Calculated properties

Formula & Space group & System & Method & Sommerfeld constant [mJ/(mol K²)] & observed \\
\hline
CrIr5 & Cmmm & - & PBEsol+DMFT & 20.424 & - \\
cubic Laves phase YCo2 & Fd-3m & -1.6% biaxial strain in the (111) plane & PBEsol+DMFT & 11.802 & unstrained YCo2 (Fd-3m): Sommerfeld coefficient 36.3 mJ/(mol K²) \\
VNi2Al & Fm-3m & - & PBEsol+DMFT & 11.336 & Sommerfeld coefficient 14.168 mJ/(mol K²) (Heusler) \\
Pd4SnBi & F-43m & - & PBEsol+DMFT & 21.870 & - \\
Sr2Cu3O5 & Cmmm & - & PBEsol+DMFT & 10.41 & - \\
Fe4PtNi & P2/m & - & PBEsol+DMFT & 99.00 & - \\
MgTiIrZn & F-43m & - & PBEsol+DMFT & 8.096 & - \\
T′-lanthanum copper oxide (La2CuO4) & I4/mmm & biaxially strained by -0.8% in the (100) plane & PBEsol+DMFT & 2.674 & - \\
RuNi5Sn2 & I4/mmm & - & PBEsol+DMFT & 52.080 & - \\
Nb4O5 & P42/nmc & biaxially strained by -1.2% in the (100) plane & PBEsol+DMFT & 4.302 & - \\
TiP-type molybdenum monocarbide (MoC) & - & - & PBEsol+DMFT & 1.518 & MoC (phase not stated): Sommerfeld coefficient 4.4 mJ/(mol K²) (nearly stoichiometric, composition closest to 1:1) \\
MgPtPd4 & Cmmm & (010) surface, 5.8 Å film & PBEsol+DMFT & 14.532 & - \\
CaNb3O8 & Cm & - & PBEsol+DMFT & 16.84 & - \\
Mg2Co3Ga & R-3m & - & PBEsol+DMFT & 95.10 & - \\
Co2NiCu3 & P3m1 & - & PBEsol+DMFT & 88.14 & - \\
Co6BSnPb & P42/mmc & - & PBEsol+DMFT & 44.271 & - \\
WV3C2N2 & P-6m2 & on the lattice of CrV3C2N2 & PBEsol+DMFT & 15.816 & - \\
V2Co3 & I4/mmm & under an applied pressure of 4 GPa & PBEsol+DMFT & 34.385 & - \\
TiNbCu4Al2 & P4/mmm & 1/1 superlattice & PBEsol+DMFT & 16.808 & - \\
TaTi2WMo2 & P4/mmm & - & PBEsol+DMFT & 23.484 & - \\
Mo6N & P-31m & - & PBEsol+DMFT & 14.917 & - \\
Ca2Co5Ge4 & C2/m & - & PBEsol+DMFT & 23.36 & - \\
RhIn3 & P42/mnm & - & PBEsol+DMFT & 1.900 & - \\
WMo3P6Sb2 & Cm & - & PBEsol+DMFT & 5.08 & - \\